| formula | space group | theory | bulk elastic modulus [GPa] | experiment |
|---|---|---|---|---|
| tetragonal Ca₃Ag₂Sn intermetallic | #123 | r²SCAN | 41 | - |
| RhPd5 | Cmmm | PBEsol | 218 | - |
| cubic yttrium magnesium telluride (Y₂MgTe₄) | #227 | r²SCAN | 43 | - |
| hexagonal Zr₂Fe₁₇ intermetallic | #194 | r²SCAN | 155 | - |
| monoclinic Ca₃CuAu intermetallic | #12 | r²SCAN | 34 | - |
| orthorhombic LaBe₂B₂O₆F | #31 | r²SCAN+rVV10 | 169 | - |
| monoclinic ZrBrCl | #11 | rVV10 | 33 | - |
| V6IrPt | Pm-3 | r²SCAN | 246 | - |
| Mg4AlNbO8 | F-43m | PET-MAD-S 1.6 (machine-learned potential) | 157 | - |
| orthorhombic lithium chromium iodide (Li₅CrI₈) | #65 | r²SCAN+U+rVV10 | 19 | - |
| In2AuSn2 | P3m1 | PBEsol | 57 | - |
| tetragonal BaZnGa₆ intermetallic | #123 | r²SCAN | 58 | - |
| Ti3HgCd | I4mm | PBEsol | 113 | - |
| GeTa4Mo4Se15 | Cm | r²SCAN | 33 | - |
| Ni4TiSi3 | Cmm2 | MACE-MPA-0 (machine-learned potential) | 146 | - |
| tetragonal YIr₂GeSi | #129 | r²SCAN | 186 | - |
| monoclinic La₈PtAu₂ intermetallic | #12 | r²SCAN | 41 | - |
| trigonal yttrium hafnium iridium oxide (YHfIrO₆) | #163 | r²SCAN | 161 | - |
| Sr2SnO4 | Pbam | r²SCAN | 116 | Sr2SnO4 (I4/mmm): bulk modulus = 122 GPa (powder, synchrotron XRD in a diamond anvil cell) |
| Heusler Ni₂MnSb | #225 | r²SCAN | 149 | - |
| tetragonal Y₅CuAl₄ intermetallic | #123 | r²SCAN | 67 | - |
| triclinic cesium indium bromide (CsInBr₃) | #2 | r²SCAN+rVV10 | 10 | - |
| Cs2SmF5 | Pnma | r²SCAN+rVV10 | 40 | - |
| triclinic C₉H₁₀HoN₃O₉ | #2 | r²SCAN+rVV10 | 29 | - |
| trigonal SrScZn₂Ga₂ intermetallic | #164 | r²SCAN | 62 | - |
| TaW2Rh | Fm-3m | PET-OMat-S (machine-learned potential) | 230 | - |
| carbon dioxide-III | #64 | rVV10 | 10 | CO2 (I, Pa-3): bulk modulus = 6.1 GPa |
| tetragonal YMg₂ZrAu₄ intermetallic | #123 | r²SCAN | 107 | - |
| tetragonal BaRhCoSn₂ intermetallic | #129 | SevenNet-l3i5 (machine-learned potential) | 80 | - |
| Y2IrGe | Amm2 | r²SCAN | 101 | - |
| CuHgZn | Imma | r²SCAN+rVV10 | 107 | - |
| rhombohedral barium neptunium sulfide (Ba₄NpS₆) | #167 | r²SCAN+rVV10 | 47 | - |